DFT-HSE06 run on Cs₂AlH₂(BH₄) [Cmcm, No. 63] finished: calculated band gap = 1.32 eV
DD-RSH-CAM with spin-orbit coupling run on wurtzite ZnS finished: calculated band gap = 4.12 eV; vs experiment: band gap = 3.89 eV (2H)
LDA+SOC run on CaCu₅ [P6/mmm, No. 191], on the lattice of YCu5 finished: calculated band gap = 0.00 eV
DFT (LDA) run on vacancy-ordered double perovskite Rb₂SnCl₆, at 1.5 GPa finished: calculated band gap = 2.16 eV; vs experiment: Rb2SnCl6 (Fm-3m) at ambient pressure: optical gap = 4.42 eV (powder, diffuse reflectance)
r2SCAN+rVV10 run on AuIn₂AsTe₂ [C222, No. 21] finished: calculated band gap = 1.17 eV
rSCAN run on Mg₂Si [Fm3̄m, No. 225], +2.4% uniaxial strain along [111] finished: calculated band gap = 0.34 eV; vs experiment: unstrained Mg2Si (antifluorite, Fm-3m): band gap = 0.78 eV (indirect, extrapolated to 0 K, electrical measurements)
DFT-HSE06 run on LiH [Fm-3m] finished: calculated band gap = 3.97 eV
DFT-HSE06 run on β-Na₂S₂ [P6₃/mmc, No. 194] finished: calculated band gap = 2.37 eV